Simulation summary

HSE06 run on Hf4MoN4 (I4/m, No. 87) finished: V/N = 12 A^3/atom
revTPSS run on AuGa (Pnma, No. 62) finished: V/N = 17 A^3/atom; vs expt.: volume 17.14 Å³/atom (diffraction)